r2SCAN+rVV10 predicts that perovskite barium zirconium trisulfide (300 K) has a lattice contribution to the thermal conductivity parallel to a of 1.9 W/(m K), a lattice contribution to the b-axis thermal conductivity of 2.1 W/(m K) and a κ<sub>L</sub>,c of 1.8 W/(m K). When BaZrS3 (Pnma) is measured, the thermal conductivity is 1.55 W/(m K) (295 K, time-domain thermoreflectance).

r2SCAN+rVV10 gives SbSe<sub>6</sub>Zr<sub>2</sub> (space group #12) a number of 4d electrons per zirconium atom in filled states of 2.7, a number of 5s electrons per antimony atom in filled states of 1.7, an E<sub>F</sub>-referenced center of mass of the occupied Sb 5s partial DOS of -9.21 eV, a number of 5p electrons per antimony atom in filled states of 2.5, a number of 4p electrons per selenium atom in filled states of 4.5 and an E<sub>F</sub>-referenced center of mass of the occupied Se 4p partial DOS of -2.47 eV.

DFT-r2SCAN gives the (210) surface of Mn4Pt10ZnGe (space group P2/m) a γ<sub>surf</sub> of 1.59 J/m².

DFT-r2SCAN gives CaRh<sub>4</sub>Sn<sub>4</sub>Sr (space group #65) (uniaxial [001] strain of -1.5%) a DOS within ~0.2 eV of E<sub>F</sub> of 0.361 states/eV per atom, a strain-induced change in total energy of 2.066 meV atom⁻¹ and a uniaxial stress (+ tensile, − compressive) of -1.973 GPa.

DFT-r2SCAN predicts that O<sub>5</sub>TaV (space group #62) has an electron self-trapping energy of 0.19 eV and an electron polaron level depth (E<sub>CBM</sub> − ε<sub>pol</sub>) of 1.09 eV.

DFT-PBEsol predicts that MoSiV (space group #46) has an E<sub>f</sub> of -0.43 eV/atom.

r2SCAN+rVV10 gives ScPS<sub>4</sub> (scandium thiophosphate) (space group #2) (600 K) a phonon frequency below which 50% of the heat is carried for a grain size of 100 nm of 50 cm⁻¹ and a phonon frequency below which 90% of the heat is carried for a grain size of 100 nm of 150 cm⁻¹.

DFT-r2SCAN gives AgZn<sub>14</sub>Zr (space group #38) a bare intraband plasma frequency ħω_p of 4.74 eV, a lowest bare plasma energy over all polarisations of 4.22 eV, a lowest bulk plasmon energy of 12.88 eV, a Q<sub>LSP</sub> (−ε′/ε″) at 633 nm of 0.39, a solar absorptance of an opaque sample of 27 % and a T<sub>vis</sub> of a 10 nm film of 12 %.

DFT-r2SCAN predicts that AuHfIn (space group #139) has an ε<sub>2</sub> at 0.5 eV excluding the intraband (Drude) term of 17, an ε<sub>2</sub> at 0.75 eV excluding the intraband (Drude) term of 10, an ε<sub>2</sub> at 1 eV excluding the intraband (Drude) term of 13, an ε<sub>2</sub> at 1.25 eV excluding the intraband (Drude) term of 17, an ε<sub>2</sub> at 1.5 eV excluding the intraband (Drude) term of 23 and an ε<sub>2</sub> at 2 eV excluding the intraband (Drude) term of 32.

DFT-r2SCAN predicts that AgCuMgZn (space group #216) has a mean Bader effective charge Q<sub>B</sub> of Mg of 1.59 e, a mean Bader effective charge Q<sub>B</sub> of Cu of -0.64 e, a mean Bader effective charge Q<sub>B</sub> of Ag of -0.92 e and a mean Bader effective charge Q<sub>B</sub> of Zn of -0.03 e.

DFT-r2SCAN predicts that Mg2IrSi (space group P63/mmc) has a bare intraband plasma frequency ħω_p of 5.20 eV, a lowest bare plasma energy over all polarisations of 1.05 eV, a lowest bulk plasmon energy of 17.52 eV, a solar absorptance of an opaque sample of 48 % and a spectral extent of optical hyperbolicity of 0.61 eV.

DFT-r2SCAN gives V2RhPtH (space group P4/mmm) an atomic volume of 11.4 Å³/atom.

r2SCAN+rVV10 predicts that the 121Sb Mössbauer spectrum of Fe<sub>2</sub>I<sub>8</sub>Sb (space group #8) has a Sb IS vs. InSb of -7.80 mm/s, a Mössbauer quadrupole coupling of antimony of 0.87 mm/s, a zz component of the Sb electric-field-gradient tensor in its principal axis system of -1.99 ×10²¹ V/m² and an EFG asymmetry (Sb) of 0.13.

r2SCAN+rVV10 with HSE06 band edges predicts that Li on Be's site in alpha-BeI2 (space group Ibam) (remark: further charges may be stable) has an unpaired-electron count n<sub>unp</sub> at a net charge of 0 of 1 and an unpaired-electron count n<sub>unp</sub> at a net charge of -1 of 0.00.

r2SCAN+U and HSE06 gives Ba<sub>3</sub>Hf<sub>2</sub>MnO<sub>9</sub> (space group #164) a highest longitudinal-optic (LO) polar mode frequency of 797 cm⁻¹.

r2SCAN+rVV10 predicts that LiPaPbS<sub>4</sub> (space group #74) has a distance to the convex hull of 50 meV atom⁻¹, a crystal binding energy relative to isolated atoms of 4.79 eV/atom, a ρ<sub>calc</sub> of 5.12 g cm⁻³ and an energy of formation including the spin-orbit interaction of -1.350 eV/atom.